First-principles data

crystal, space group, system, theory, remark, result, lab value
NbTiO4, "Cm, No. 8", -, r²SCAN+U, -, bulk over shear modulus 2.26; longitudinal sound speed 8.26 km/s; transverse sound speed 4.36 km/s; mean sound speed 4.87 km/s; Debye temperature 648 K; minimum lattice thermal conductivity 1.9 W/(m K), -
Ag2Ta4O11, R-3c, "neutral O vacancy, site 12c at 0 0 0.09, O-rich", DFT-r2SCAN, -, unrelaxed formation energy 5.59 eV; change of net moment 0.0 μB, -
SnGaCaSr, "Amm2, No. 38", -, DFT-r2SCAN, -, states at Fermi level with spin-orbit coupling 0.29 per eV per atom, -
La3Pd2Ag4, C2/m, -, DFT-r2SCAN, -, field gradient Vzz (Pd) -10.5 ×10²¹ V/m²; field gradient's asymmetry (Pd) 0.93; quadrupole coupling size (Pd) 168 MHz; highest NQR line (Pd) 44.9 MHz, -
ordered Cs0.5Rb0.5H2N, "Pm, No. 6", -, LAK, -, calculated band gap 2.40 eV, -
K4BeP2, R-3m, -, DFT-r2SCAN, -, formation energy -0.52 eV/atom, -
C19H15N3O, "P-1, No. 2", -, r²SCAN+rVV10, -, volume 9.2 Å³/atom, -
LuFeNS, P4/mmm, -, rSCAN, "not the ground state; doubtful: the run may have ended in a false, metastable or unconverged electronic or spin state", calculated band gap 0.00 eV, -
In3CuPd2La3, "P-62m, No. 189", -, DFT-r2SCAN, -, superconducting temperature at other mu star (0.10) 0.71 K; superconducting temperature at other mu star (0.16) 0.14 K, -
ordered MgAl0.5Ga1.5O4, "Cm, No. 8", -, HSE06+BSE, -, refractive index at 589 nm with excitons 1.953, -
ZnC4N6, Pnma, -, r²SCAN+rVV10, -, volume 15.0 Å³/atom, "volume 15.53 Å³/atom (123 K, diffraction)"
ordered Mg0.25Zn0.75S0.625Se0.375, "P3m1, No. 156", -, LMBJ, -, calculated smallest direct gap 3.144 eV, -